Simulation summary

Crystal & Space group & System & Method & Remark & Result & experimental value \\
\hline
Cu3Sn & Pm-3m & - & GGA-PBEsol & - & directionally averaged linear coefficient of thermal expansion (CTE) at 300 K 19.61 ×10⁻⁶ K⁻¹; Grüneisen constant γ at 300 K 2.605; Cp(300 K) 101.48 J/(mol K); S(298.15 K) 154.32 J/(mol K) & Cu3Sn (orthorhombic, Cmcm): linear thermal expansion coefficient 18.2 10⁻⁶/K (298 to 333 K); Cu3Sn (phase not stated): heat capacity 101 J/(mol K) (298 K) \\
ordered TaAs0.75P1.25 & P1 & - & PET-OMAD-S (machine-learned potential) & - & directionally averaged linear coefficient of thermal expansion (CTE) at 300 K 6.187 ×10⁻⁶ K⁻¹; Grüneisen constant γ at 300 K 1.217; Cp(300 K) 67.62 J/(mol K); S(298.15 K) 79.11 J/(mol K) & - \\
Co2SiGe3 & Pn-3m & - & GGA-PBEsol & - & directionally averaged linear coefficient of thermal expansion (CTE) at 300 K 11.36 ×10⁻⁶ K⁻¹; Grüneisen constant γ at 300 K 1.868; Cp(300 K) 142.50 J/(mol K); S(298.15 K) 175.92 J/(mol K) & - \\
B3 magnesium oxide (MgO) & - & - & DFT-LDA & - & directionally averaged linear coefficient of thermal expansion (CTE) at 300 K 4.639 ×10⁻⁶ K⁻¹; Grüneisen constant γ at 300 K 0.716; Cp(300 K) 35.90 J/(mol K); S(298.15 K) 29.04 J/(mol K) & MgO (Fm-3m): linear thermal expansion coefficient 13.5 10⁻⁶/K (average), standard entropy 6.4 cal/(mol K) (298 K, low-temperature heat capacity); MgO (periclase, Fm-3m): heat capacity 8.94 cal/(mol K) (298 K); MgO (rock salt, Fm-3m): Grüneisen parameter 1.541 (300 K) \\
Sc3AlIr4 & Im-3m & - & PET-OMAD-S (machine-learned potential) & - & directionally averaged linear coefficient of thermal expansion (CTE) at 300 K 7.937 ×10⁻⁶ K⁻¹; Grüneisen constant γ at 300 K 1.757; Cp(300 K) 186.16 J/(mol K); S(298.15 K) 240.88 J/(mol K) & - \\
zinc-blende MgSe & F-43m & at 0.5 GPa & r²SCAN & - & directionally averaged linear coefficient of thermal expansion (CTE) at 300 K 4.933 ×10⁻⁶ K⁻¹; Grüneisen constant γ at 300 K 0.531; Cp(300 K) 45.82 J/(mol K); S(298.15 K) 63.82 J/(mol K) & MgSe (rock salt, Fm-3m) at ambient pressure: heat capacity 47.98 J/(mol K) (298 K), standard entropy 62.76 J/(mol K) (298 K) \\
θ-alumina (Al2O3) & - & - & r²SCAN & - & directionally averaged linear coefficient of thermal expansion (CTE) at 300 K 4.048 ×10⁻⁶ K⁻¹; Grüneisen constant γ at 300 K 0.897; Cp(300 K) 78.90 J/(mol K); S(298.15 K) 56.00 J/(mol K) & Al2O3 (phase not stated): linear thermal expansion coefficient 8.5 10⁻⁶/K (fiber); Al2O3 (α (corundum), R-3c): standard entropy 50.99 J/(mol K) (298 K); Al2O3 (α, R-3c): heat capacity 79.04 J/(mol K); Al2O3 (α, rhombohedral, R-3c): Grüneisen parameter 1.32 (high-temperature value, thermal expansion) \\
ScNi2Si2 & Fmmm & - & GGA-PBEsol & - & directionally averaged linear coefficient of thermal expansion (CTE) at 300 K 9.771 ×10⁻⁶ K⁻¹; Grüneisen constant γ at 300 K 1.665; Cp(300 K) 112.40 J/(mol K); S(298.15 K) 121.70 J/(mol K) & - \\
Ti3InN & Pm-3m & - & GGA-PBEsol & doubtful: differences from other cells or methods may come from unequal k-meshes, smearings or other settings & directionally averaged linear coefficient of thermal expansion (CTE) at 300 K 8.041 ×10⁻⁶ K⁻¹; Grüneisen constant γ at 300 K 1.635; Cp(300 K) 107.45 J/(mol K); S(298.15 K) 125.55 J/(mol K) & - \\
rock-salt gallium nitride (GaN) & Fm-3m & - & GGA-PBEsol & - & directionally averaged linear coefficient of thermal expansion (CTE) at 300 K 12.85 ×10⁻⁶ K⁻¹; Grüneisen constant γ at 300 K 2.513; Cp(300 K) 41.48 J/(mol K); S(298.15 K) 40.14 J/(mol K) & GaN (2H, P63mc): linear thermal expansion coefficient 5.6 10⁻⁶/K; GaN (P63mc): heat capacity 36 J/(mol K), standard entropy 36.5 J/(mol K) (powder, 298 K, heat-capacity calorimetry) \\
PtIn2 & Fm-3m & - & PET-OMAD-S (machine-learned potential) & - & directionally averaged linear coefficient of thermal expansion (CTE) at 300 K 12.41 ×10⁻⁶ K⁻¹; Grüneisen constant γ at 300 K 1.962; Cp(300 K) 74.55 J/(mol K); S(298.15 K) 129.66 J/(mol K) & - \\
γ-molybdenum monocarbide (MoC) & - & - & PET-OMAD-S (machine-learned potential) & - & directionally averaged linear coefficient of thermal expansion (CTE) at 300 K 4.577 ×10⁻⁶ K⁻¹; Grüneisen constant γ at 300 K 1.516; Cp(300 K) 35.72 J/(mol K); S(298.15 K) 28.34 J/(mol K) & MoC (phase not stated): linear thermal expansion coefficient 5.67 10⁻⁶/K (298 to 1273 K), heat capacity 30.9 J/(mol K) (298.15 K), standard entropy 36.7 J/(mol K) (298.15 K) \\
CsCl-type LaIn & - & - & GGA-PBEsol & - & directionally averaged linear coefficient of thermal expansion (CTE) at 300 K 11.15 ×10⁻⁶ K⁻¹; Grüneisen constant γ at 300 K 1.300; Cp(300 K) 50.58 J/(mol K); S(298.15 K) 100.20 J/(mol K) & - \\
YSc3Ag4 & Im-3m & - & PET-OMAD-S (machine-learned potential) & - & directionally averaged linear coefficient of thermal expansion (CTE) at 300 K 16.01 ×10⁻⁶ K⁻¹; Grüneisen constant γ at 300 K 1.941; Cp(300 K) 198.64 J/(mol K); S(298.15 K) 335.92 J/(mol K) & - \\
half-Heusler TiPtGe & F-43m & - & PET-OMAD-S (machine-learned potential) & - & directionally averaged linear coefficient of thermal expansion (CTE) at 300 K 7.388 ×10⁻⁶ K⁻¹; Grüneisen constant γ at 300 K 1.564; Cp(300 K) 70.14 J/(mol K); S(298.15 K) 93.00 J/(mol K) & - \\
GaBN2 & P-4m2 & - & GGA-PBEsol & - & directionally averaged linear coefficient of thermal expansion (CTE) at 300 K 3.620 ×10⁻⁶ K⁻¹; Grüneisen constant γ at 300 K 1.026; Cp(300 K) 56.44 J/(mol K); S(298.15 K) 39.916 J/(mol K) & - \\
V3Mo & Fm-3m & - & PET-OMAD-S (machine-learned potential) & - & directionally averaged linear coefficient of thermal expansion (CTE) at 300 K 8.163 ×10⁻⁶ K⁻¹; Grüneisen constant γ at 300 K 1.603; Cp(300 K) 93.48 J/(mol K); S(298.15 K) 115.32 J/(mol K) & - \\
B2 RhAl & Pm-3m & - & PET-OMAD-S (machine-learned potential) & - & directionally averaged linear coefficient of thermal expansion (CTE) at 300 K 9.498 ×10⁻⁶ K⁻¹; Grüneisen constant γ at 300 K 1.915; Cp(300 K) 45.40 J/(mol K); S(298.15 K) 51.02 J/(mol K) & - \\
Cd2SnSiAs4 & I-4 & - & r²SCAN & - & directionally averaged linear coefficient of thermal expansion (CTE) at 300 K 5.443 ×10⁻⁶ K⁻¹; Grüneisen constant γ at 300 K 0.678; Cp(300 K) 186.80 J/(mol K); S(298.15 K) 291.60 J/(mol K) & - \\
Sc6In2CN & Fm-3m & - & GGA-PBEsol & - & directionally averaged linear coefficient of thermal expansion (CTE) at 300 K 8.118 ×10⁻⁶ K⁻¹; Grüneisen constant γ at 300 K 1.306; Cp(300 K) 221.4 J/(mol K); S(298.15 K) 256.8 J/(mol K) & - \\
wurtzite beryllium telluride (BeTe) & P63mc & - & r²SCAN & - & directionally averaged linear coefficient of thermal expansion (CTE) at 300 K 7.789 ×10⁻⁶ K⁻¹; Grüneisen constant γ at 300 K 0.917; Cp(300 K) 41.72 J/(mol K); S(298.15 K) 52.68 J/(mol K) & BeTe (F-43m): linear thermal expansion coefficient 7.66 10⁻⁶/K (300 K, handbook value) \\
ruthenium (Ru) & Fm-3m & - & GGA-PBEsol & - & directionally averaged linear coefficient of thermal expansion (CTE) at 300 K 7.559 ×10⁻⁶ K⁻¹; Grüneisen constant γ at 300 K 2.590; Cp(300 K) 24.69 J/(mol K); S(298.15 K) 31.11 J/(mol K) & Ru (P63/mmc): linear thermal expansion coefficient 6.4 10⁻⁶/K (298 K), heat capacity 24.1 J/(mol K) (293 K); Ru (hcp, P63/mmc): standard entropy 28.53 J/(mol K) (298 K) \\
PtInSn & F-43m & - & GGA-PBEsol & - & directionally averaged linear coefficient of thermal expansion (CTE) at 300 K 11.26 ×10⁻⁶ K⁻¹; Grüneisen constant γ at 300 K 1.960; Cp(300 K) 75.00 J/(mol K); S(298.15 K) 126.63 J/(mol K) & - \\
post-perovskite calcium ruthenium trioxide (CaRuO3) & - & - & PET-OMAD-S (machine-learned potential) & - & directionally averaged linear coefficient of thermal expansion (CTE) at 300 K 9.232 ×10⁻⁶ K⁻¹; Grüneisen constant γ at 300 K 1.520; Cp(300 K) 100.40 J/(mol K); S(298.15 K) 94.80 J/(mol K) & - \\
CsCl-type YAl & - & - & r²SCAN & - & directionally averaged linear coefficient of thermal expansion (CTE) at 300 K 12.37 ×10⁻⁶ K⁻¹; Grüneisen constant γ at 300 K 1.470; Cp(300 K) 47.88 J/(mol K); S(298.15 K) 64.80 J/(mol K) & - \\
ruthenium aluminide (RuAl) & R-3m & - & GGA-PBEsol & - & directionally averaged linear coefficient of thermal expansion (CTE) at 300 K 7.862 ×10⁻⁶ K⁻¹; Grüneisen constant γ at 300 K 1.828; Cp(300 K) 45.88 J/(mol K); S(298.15 K) 51.36 J/(mol K) & - \\
CaLaPb6 & Fm-3m & - & r²SCAN & - & directionally averaged linear coefficient of thermal expansion (CTE) at 300 K 20.33 ×10⁻⁶ K⁻¹; Grüneisen constant γ at 300 K 2.083; Cp(300 K) 207.84 J/(mol K); S(298.15 K) 437.12 J/(mol K) & - \\
B2 PdCu & Pm-3m & - & GGA-PBEsol & - & directionally averaged linear coefficient of thermal expansion (CTE) at 300 K 12.05 ×10⁻⁶ K⁻¹; Grüneisen constant γ at 300 K 2.176; Cp(300 K) 49.30 J/(mol K); S(298.15 K) 68.94 J/(mol K) & - \\
CsCl-type ScCu & - & - & GGA-PBEsol & - & directionally averaged linear coefficient of thermal expansion (CTE) at 300 K 13.47 ×10⁻⁶ K⁻¹; Grüneisen constant γ at 300 K 1.626; Cp(300 K) 49.58 J/(mol K); S(298.15 K) 73.96 J/(mol K) & - \\
Be3CdTe4 & Cm & - & PET-OMAD-S (machine-learned potential) & - & directionally averaged linear coefficient of thermal expansion (CTE) at 300 K 7.635 ×10⁻⁶ K⁻¹; Grüneisen constant γ at 300 K 0.823; Cp(300 K) 176.40 J/(mol K); S(298.15 K) 258.64 J/(mol K) & - \\
HfS2 & Fd-3m & - & GGA-PBEsol & - & directionally averaged linear coefficient of thermal expansion (CTE) at 300 K 9.504 ×10⁻⁶ K⁻¹; Grüneisen constant γ at 300 K 0.770; Cp(300 K) 68.31 J/(mol K); S(298.15 K) 90.09 J/(mol K) & - \\
Sr3MgO & Pm-3m & - & GGA-PBEsol & doubtful & directionally averaged linear coefficient of thermal expansion (CTE) at 300 K 23.56 ×10⁻⁶ K⁻¹; Grüneisen constant γ at 300 K 1.721; Cp(300 K) 127.05 J/(mol K) & - \\